Simulation summary

Formula & Symmetry & System & Functional & Remark & Result & measured \\
\hline
LaSn$_6$Sr & R$\bar{3}$m & - & r²SCAN & - & electrons per atom (filled shells, Sn 5p) 2.6; band centre from the Fermi level (filled shells, Sn 5p) -2.76 eV & - \\
amorphous 73.7GeO$_2$-17Nb$_2$O$_5$-9.4TiO$_2$ (mol%) & - & - & r2SCAN+rVV10 & a learned potential made the glass; the cells have voids; this method failed its lab check; its conductivities tend to be low & Allen-Feldman thermal conductivity (600 K) 0.719 W/(m K) & - \\
Rb2CeCl6 (rubidium cerium chloride) & P-3m1 & - & r2SCAN+rVV10 & - & hole mass (in the ab plane) 3.4 m_e; hole mass (along c) 2.3 m_e & - \\
CuLaO$_3$ & Ama2 & evaluated at temperature T = 600 K & r²SCAN & - & cubic forces at classical thermal displacements percent of harmonic 22; four phonon percent of heat carrying phonons scattering 7; tunnelling percent of conductivity 7 & - \\
FeMg$_2$O$_6$Pt & R3 & evaluated at temperature T = 600 K & r2SCAN+U & - & lattice thermal conductivity (a) 4.3 W/(m K); lattice thermal conductivity (b) 4.3 W/(m K); lattice thermal conductivity (c) 3.9 W/(m K) & - \\
TlNiSbCl6 & P312 & - & r2SCAN+U+rVV10 & - & mean electron effective mass 19.00 m_e & - \\
amorphous As$_{23}$Se$_{61}$Te$_{16}$ & - & - & r2SCAN with HSE06's shift & a learned potential made the glass; this method failed a lab check: Tauc gap, between like materials & computed Tauc gap 1.251 eV & - \\
Ag$_2$Ga$_3$Mg & Pmc2$_1$ & - & r²SCAN & - & mean Bader basin volume (Mg) 6.4 Å³; mean Bader basin volume (Ag) 20.1 Å³; mean Bader basin volume (Ga) 19.9 Å³ & - \\
Zr5Al4 & P63/mcm & - & r²SCAN & - & formation energy -0.46 eV/atom & formation enthalpy -468 kJ/mol (Knudsen effusion) \\
Ni$_4$PdPt & Pmmm & - & r²SCAN & - & sizes of spin moments (with spin-orbit coupling, Ni) 0.88 μB; sizes of spin moments (with spin-orbit coupling, Pd) 0.29 μB; sizes of spin moments (with spin-orbit coupling, Pt) 0.36 μB; net spin moment (with spin-orbit coupling) 3.85 μB per formula unit & - \\
YCoF5 & C2/c & - & r2SCAN+U & - & bulk modulus 96 GPa & - \\
IrOsY & R$\bar{3}$m & - & r²SCAN & - & formation energy -0.61 eV/atom & - \\